Calculated properties

rock-salt strontium monoselenide | WC | average volume per atom: 29.9 Å³/atom; vs experiment: volume = 30.23 Å³/atom (diffraction)
IrF6 (iridium(VI) fluoride) (R-3) | r²SCAN | mass density: 5.04 g/cm³ | decomposition energy (negative if stable): -492 meV atom⁻¹ | crystal binding energy relative to isolated atoms: 3.41 eV per atom; vs experiment: IrF6 (phase not stated): density = 4.82 g/cm³
Eu3Y4Rh4Te5 (R-3m) | GGA-PBE | average volume per atom: 27.8 Å³/atom
ordered Sb2Se0.5S0.5 (P3m1) | LDA | calculated band-gap energy: 0.00 eV